Simulation summary

Li2AlGe [F-43m, no. 216] | DFT-r2SCAN | density 2.94 g/cm³ | energy above competing phases 226 meV/atom | cohesive energy 2.78 eV/atom | states at Fermi level 0.58 per eV per atom
NaBC [P63/mmc, no. 194] | DFT-r2SCAN | share of the lattice thermal conductivity that is tunnelling between modes at 300 K by the Boltzmann equation in r2SCAN 0.0 % | ratio of the best direction's lattice thermal conductivity to the worst's at 300 K by the Boltzmann equation in r2SCAN 4.31 | lattice thermal conductivity in its worst direction at 300 K by the Boltzmann equation in r2SCAN 26.61 W/(m K) | mean width of the phonons, as a share of their frequency, at 300 K by the Boltzmann equation in r2SCAN 0.6 % | lattice thermal conductivity in its best direction at 300 K by the Boltzmann equation in r2SCAN 114.84 W/(m K) | free path beyond which half of the heat is carried at 300 K by the Boltzmann equation in r2SCAN 52.8 nm
Ba3In2P4 [Pnnm, no. 58] | DFT-r2SCAN | electronic permittivity by r2SCAN 8.72
Cu3AuB4Se8 [P-4, no. 81] | r2SCAN+rVV10 | density 6.39 g/cm³ | energy above competing phases 89 meV/atom | cohesive energy 4.06 eV/atom
KO3Cl phase II [R3m, no. 160] | HSE06@PBE | calculated smallest direct gap 6.762 eV [measured: KO3Cl (P21/m): band gap 8.0 eV (reflection and photoemission yield spectra)]
CdZn2O3 [P3m1], Ga substituting for Cd, 1 in 4 | PBE+D3(BJ) | calculated gap between filled and empty levels 0.000 eV
TaP [P-6m2], on the lattice of MoP | DFT-PBEsol | resistivity at 300 K 14.3 μΩ cm [measured: unstrained TaP (I41md): resistivity 77.98 μΩ cm (single crystal, in the basal plane, 300 K, dc transport in a PPMS)]
LiZn2 [I41/amd, no. 141] | r2SCAN, from the optical spectrum | plasma energy of the free electrons 7.55 eV